First-principles data

RuPo2 (space group No. 162) was studied in r2SCAN+rVV10, where its K0 equals 97 GPa.
Within DFT (PBEsol), ordered Ga0.5Sc0.5N (space group No. 156) is found to have a K0 of 157 GPa.
B3 BeTe (under uniaxial strain of +0.5% in the [111] direction) was studied in DFT (PBEsol), where its K0 equals 60 GPa. Experimentally, unstrained BeTe (F-43m) has a bulk modulus of 66.8 GPa.
Within DFT (PBEsol), WTaCSi (space group No. 156) is found to have a K0 of 264 GPa.
cubic perovskite PbGeO3 was studied in DFT (r2SCAN), where its K0 equals 193 GPa. Experiment gives it a bulk modulus of 196 GPa (powder, Birch-Murnaghan fit to diamond-anvil-cell P-V data).
Within DFT (PBE), hexagonal TiB2 is found to have a K0 of 255 GPa. Experiment gives it a bulk modulus of 246 GPa (ceramic, average over several tests, plate impact tests).
TaNbC2 (space group P4/mmm) was studied in DFT (PBEsol), where its K0 equals 334 GPa.
Li2PtIn (space group F-43m) was studied in DFT (PBEsol), where its K0 equals 82 GPa.
MgGeN2 (space group R3m) (-1.5% biaxial strain in the (0001) plane) was studied in DFT (PBEsol), where its K0 equals 153 GPa.
rock-salt SrS (space group Fm-3m) was studied in DFT (PBE), where its K0 equals 49 GPa. In the lab, it shows a bulk modulus of 58 GPa (powder).
Within DFT (r2SCAN), BaAu2P4 (space group No. 70) is found to have a K0 of 45 GPa.
Within DFT (PBEsol), YNi2P2 (space group No. 139) is found to have a K0 of 162 GPa.
NaClF2 (space group No. 152) was studied in DFT (r2SCAN), where its K0 equals 24 GPa.
MoPAs (space group No. 36) was studied in PET-OMAD-S (machine-learned potential), where its K0 equals 165 GPa.
Within DFT (r2SCAN), TaNbC (space group No. 164) ((2+2) SL) is found to have a K0 of 252 GPa.
fluorite-type BaF2 was studied in DFT (PBEsol), where its K0 equals 63 GPa. Experimentally, it has a bulk modulus of 57 GPa (cubic, polycrystal, 293 K).